DFT results

CoSrNaH6 (F-43m) by r²SCAN → bulk modulus 42 GPa
W13Nb3 (Amm2) by r²SCAN → states at the Fermi level 0.38 per eV per atom
ordered W0.5Mo0.5S2 (Cmm2), ultrathin sheet, 3L by PET-MAD-S 1.6+D3(BJ) (machine-learned potential) → cleavage energy 0.50 J/m2
wurtzite MgSe (P63mc) by r²SCAN+rVV10 → density 3.29 g/cm³, energy above competing phases 19 meV/atom, cohesive energy 3.71 eV/atom [lab value: MgSe (phase not stated): density 4.21 g/cm³, cohesive energy 662 kJ/mol, or 3.43 eV per atom (heats of formation)]
SnCa2O4 (Pbam), Ca_i by r²SCAN with HSE06 band edges (remark: further charges may be stable) → zero phonon line (hole capture at charge 0) 3.02 eV, relaxation energy (hole capture at charge 0) 0.99 eV, mean phonon energy (hole capture at charge 0) 60 meV, lower bound on the Huang Rhys factor (hole capture at charge 0) 16.6, classical barrier to nonradiative capture (hole capture at charge 0) 1.04 eV, emission peak if radiative (hole capture at charge 0) 2.03 eV
RhTbO3 (Pnma), 600 K by r²SCAN → lattice thermal conductivity 2.7 W/(m K), isotopically pure lattice thermal conductivity 2.7 W/(m K), lattice thermal conductivity in 100 nm grains 2.3 W/(m K), lattice thermal diffusivity 0.80 mm²/s, isochoric heat capacity 3.37 MJ/(m³ K), heat capacity weighted anharmonic linewidth percent of frequency 4.8
YCa2SrSe4 (P2/m), neutral Y_Ca (site 1 of 2), 32-atom supercell by vdW-DF-cx → density of states within about 0.4 eV of the Fermi level 0.284 states/eV per atom
Fr4P2S6 (C2/m) by r²SCAN+rVV10 → energy above hull 44 meV/atom, density 4.23 g/cm³, formation energy with spin-orbit coupling -1.046 eV/atom
BaCa2Mg3 (P4/mmm) by r²SCAN → states at the Fermi level 0.95 per eV per atom
Cr (Im-3m) by RPBE → spin moment of Cr 1.43 μB [lab value: ordered moment 0.59 μB (bcc, for Cr, antiferromagnetic, bulk)]
purple plague/silicon(001) contact by r²SCAN with HSE06 band edges (remark: this method failed its lab check) → electron barrier 0.75 eV, hole barrier 0.36 eV
erbium arsenide (100) on a RbHoS2(0001) substrate by r²SCAN+rVV10 with HSE06 band edges (remark: this method failed a lab check: a barrier's change between two metals on one substrate; 4f levels left out) → electron barrier 2.86 eV, hole barrier 0.30 eV
Fe2CrV3 (P4/mmm) by r²SCAN → mean Bader basin volume (V) 11.1 Å³, mean Bader basin volume (Cr) 13.9 Å³, mean Bader basin volume (Fe) 14.9 Å³
Co8Mn4Si3B (Pm-3m) by r²SCAN → magnetic moment 1.19 μB/atom
Zn4CoTi5 (P4/mmm) by r²SCAN → unscreened plasma energy of free electrons 2.93 eV, least unscreened plasma energy over polarisations 1.55 eV, lowest plasmon 14.87 eV, sunlight absorbed by an opaque piece 46 %, daylight through a 10 nm film 24 %, width of hyperbolic range 0.00 eV
β-MnO2 by HSE → computed band gap 1.76 eV [lab value: band gap 0.26 eV (powder)]
Hf2Ge (I4/mcm) by TM → volume 18.8 Å³/atom
BaCaTe4 (P4/nbm), (100) surface, 6.9 Å film by r²SCAN+D3(BJ)-ATM → surface electron affinity 3.75 eV
C16H36Ag2N4O5 (C2) by r²SCAN+rVV10 → electron density of states mass 2.0 m_e, effective density of conduction states at 300 K 7.1e+19 per cm³, distance to the next conduction band 0.10 eV, hole mass 6.8 m_e, hole density of states mass 8.8 m_e, effective density of valence states at 300 K 6.6e+20 per cm³
GaAg2Ca3 (Cmmm) by GGA-PBEsol → density of states within about 0.2 eV of the Fermi level 0.560 states/eV per atom, shear modulus (Hill average) 23.06 GPa, Young's modulus (Hill average) 58.74 GPa, Drude plasma energy (mean over directions) 4.498 eV, resistivity times mean free path, ρλ (mean over directions) 16.07 10⁻¹⁶ Ω m², Poisson's ratio (Hill average) 0.273
C13H11ClO3 (P21) by r²SCAN+rVV10 → hole mass (at 12° from the normal to the ab plane) 8.4 m_e, hole mass (along b) 9.3 m_e
SnIn2ZnO6 (R3) by r²SCAN+rVV10 → energy above competing phases 34 meV/atom
CsVO5Se (P21) by r²SCAN → powder d 3.49 pm/V, largest d with pump and harmonic polarised alike 5.85 pm/V, Miller ratio 0.369 pm/V
SnMnSb2O8 (Cmmm), 600 K by r²SCAN+U → median free path (heat carriers) 30 nm, median speed (heat carriers) 3.7 km/s, median lifetime (heat carriers) 8.1 ps
In2MnLiBr5 (Cmc21) by r²SCAN+U+rVV10 shifted to the HSE06 gap → refractive index at 589 nm (along a) 2.40, refractive index at 589 nm (along b) 2.32, refractive index at 589 nm (along c) 2.30
ordered ZnSnSb1.5P0.5 (C2), hole-type charge carriers by HSE06 + spin-orbit coupling → Seebeck coefficient at 900 K (doping 1e+18 per cm³) 128 μV/K, Seebeck coefficient at 900 K (doping 1e+19 per cm³) 336 μV/K, Seebeck coefficient at 900 K (doping 1e+20 per cm³) 185 μV/K
V2NbC (Cmcm) by phonons alone in r²SCAN, at 300 K → mean free path of electrons at 300 K in r2SCAN, with any correction for spin-orbit coupling 8.8 nm, phonon-limited resistivity at 300 K in r2SCAN, with any correction for spin-orbit coupling 16.11 μΩ cm
FeF2 (Pbca) by r²SCAN+U → volume 11.3 Å³/atom [lab value: FeF2 (P42/mnm): volume 12.17 Å³/atom (diffraction)]
VInMg2O6 (R3) by r²SCAN → elastic constant (C15) -7.4 GPa
Ni3ZnSi2 (P6/mmm), neutral Zn vacancy, 36-atom cell by PBEsol+DMFT → largest lasting moment of a d shell in the paramagnet 0.061 μB, largest instantaneous moment of a d shell 0.957 μB
Na3H2I (Immm) by r²SCAN shifted to the HSE06 gap → refractive index at long wavelengths 1.76, electronic permittivity 3.10, refractive index at 589 nm 1.81, birefringence at long wavelengths 0.009, birefringence at 589 nm 0.010, Abbe number 22
Cs3Fe2AuAl2H12 (P-1) by HSE → computed least direct gap 3.20 eV, computed band gap with spin-orbit coupling 3.10 eV